DFT results

At the r2SCAN+rVV10 level, Hf₂InTe₄ (P2/m, no. 10) shows a volume-normalised absorption cross-section of a small spherical particle in water over 400–700 nm of 14 μm²/μm³ and a volume-normalised absorption cross-section of a small spherical particle in water over 700–1350 nm of 4.3 μm²/μm³.

At the MACE-MPA-0 (machine-learned potential) level, InZrHfN (P2/c, no. 13) (2:2 superlattice) shows an average volume per atom of 17.2 Å³/atom.

According to HSE06, N_{O} in tetragonal strontium molybdate (remark: further charges may be stable) has an ε(0/−) − Ev of 2.40 eV and an Ec − ε(0/−) of 2.85 eV.

According to G₀W₀@r2SCAN, cesium bismuth bromide perovskite (structure relaxed with r2SCAN+rVV10) has a calculated direct gap Eg^dir of 4.12 eV. When Cs3Bi2Br9 (P-3m1) is measured, the optical gap is 2.58 eV (layered vacancy-ordered triple perovskite, powder, 300 K, diffuse reflectance).

According to MACE-MPA-0 (machine-learned potential), Ir₄Cu₃Ge₂ (P3̄m1, no. 164) has a bulk modulus B0 of 239 GPa.

At the r2SCAN level, Al₅Cu (C2/m, no. 12) shows an average volume per atom of 15.1 Å³/atom.

At the r2SCAN+U level, Cu₂Na₂TeO₆ (C2/m, no. 12) shows an average volume per atom of 12.2 Å³/atom. When Cu2Na2TeO6 (C2/m) is measured, the volume is 12.23 Å³/atom (200 K, diffraction).

According to r2SCAN+rVV10, PuSO₇Te (P2₁/c, no. 14) has an elastic constant C11 of 76.0 GPa, an elastic constant C12 of 21.8 GPa, an elastic constant C13 of 46.4 GPa, an elastic constant C22 of 139 GPa, an elastic constant C23 of 35.8 GPa and an elastic constant C33 of 159 GPa.

According to HSE06, ordered InAs₀.₄Sb₀.₆ (I4̄m2, no. 119) has a calculated energy band gap of 0.18 eV. Experimentally, InAs0.4Sb0.6 (alloy, F-43m) has an optical gap of 0.1 eV (298 K, approximate composition of gap minimum; may be raised by Moss-Burstein shift, optical absorption).

According to HSE06, Snᵢ in SnSrS₃ (Pnma, no. 62) (remark: further charges may be stable) has an ε(4+/2+) − Ev of 0.43 eV and an Ec − ε(4+/2+) of 1.18 eV.

According to HSE06, ZrNp₂Na₃S₆ (C2/m, no. 12) has a calculated direct gap Eg^dir of 0.38 eV.

At the r2SCAN+rVV10 level, K₂P₂S₆ (Immm, no. 71) shows a shear modulus of 7.0 GPa, an elastic modulus (E) of 18.5 GPa, a Poisson ratio of 0.31, a crystal density of 2.19 g/cm^3, a B of 15.8 GPa and an A^U of 5.2.

According to r2SCAN+U and HSE06, NbCrCaSrO₆ (Pc, no. 7) (remark: signs depend on the cell's orientation) has a d31 coefficient of -0.2 pC/N, a d32 coefficient of 0.1 pC/N, a d33 coefficient of 0.1 pC/N and a d35 coefficient of -0.1 pC/N.

At the HSE06 + SOC level, holes in Y6Ge3S14 (P3) (remark: The holes are so heavy that they may hop rather than move in bands, which the calculation assumes) shows a Seebeck coefficient α for a doping density of 1e+18/cm³ at 900 K of 743 μV K⁻¹, a Seebeck coefficient α for a doping density of 1e+19/cm³ at 900 K of 544 μV K⁻¹, a Seebeck coefficient α for a doping density of 1e+20/cm³ at 900 K of 344 μV K⁻¹ and a Seebeck coefficient α for a doping density of 1e+21/cm³ at 900 K of 127 μV K⁻¹.

According to PBEsol, with the gap widened to HSE06's, CdLaAsO (P4/nmm, no. 129) (carriers: holes) has an ion-clamped dielectric constant (Eg increased to the HSE06 value) of 9.1 and a static dielectric constant with the band gap corrected to the HSE06 value of 29.4.

At the r2SCAN + SOC level, free holes in AgNa₃O₂ (Ibam, no. 72) shows a peak thermoelectric power factor per relaxation time at room temperature of 7.5 ×10¹⁰ W/(m K² s), a peak thermoelectric power factor per relaxation time at 600 K of 22 ×10¹⁰ W/(m K² s) and a peak thermoelectric power factor per relaxation time at 900 K of 33 ×10¹⁰ W/(m K² s).

According to r2SCAN, ErSeO₃Cl (Pnma, no. 62) has a root-mean-square displacement of chlorine atoms along a at 298 K of 0.125 Å, a root-mean-square displacement of chlorine atoms along b at 298 K of 0.178 Å, an rms vibrational amplitude of chlorine in the c direction at 298 K of 0.117 Å, a root-mean-square displacement of oxygen atoms along a at 298 K of 0.133 Å, a root-mean-square displacement of oxygen atoms along b at 298 K of 0.108 Å and an rms vibrational amplitude of oxygen in the c direction at 298 K of 0.122 Å.

At the PET-MAD-S 1.6 (machine-learned potential) level, AlGa₃NP₃ (R3m, no. 160) shows an E_form of -0.42 eV atom⁻¹.

According to r2SCAN+rVV10, Au₃SrSb₂ (P1̄, no. 2) has a N_4d(EF) of Sr in states/(eV·Sr atom) of 0.16, a N_5d(EF) of Au in states/(eV·Au atom) of 0.042, a N_5s(EF) of Sb in states/(eV·Sb atom) of 0.024 and a N_5p(EF) of Sb in states/(eV·Sb atom) of 0.20.

At the r2SCAN level, Na2AgZnF8 (P-1) shows an energy above the convex hull of 38 meV atom⁻¹, an atomization energy per atom of 3.20 eV atom⁻¹ and a crystal density of 3.80 g/cm^3.

According to r2SCAN, RuCuF₆ (P1̄, no. 2) has a magnetic moment per atom of 0.38 μB per atom.

At the HSE06 level, O_{Se} in ScYO₂Se (P2₁/m, no. 11) shows an ε(0/−) − Ev of 2.96 eV and an Ec − ε(0/−) of 0.29 eV.

According to LDA, AlCaAsO (P6₃mc, no. 186) has an electron effective mass m* of 0.31 m0.

According to r2SCAN, VTlAgF₆ (F4̄3m, no. 216) (-3% biaxial strain parallel to (111)) has a magnetic moment per atom of 0.11 μB per atom.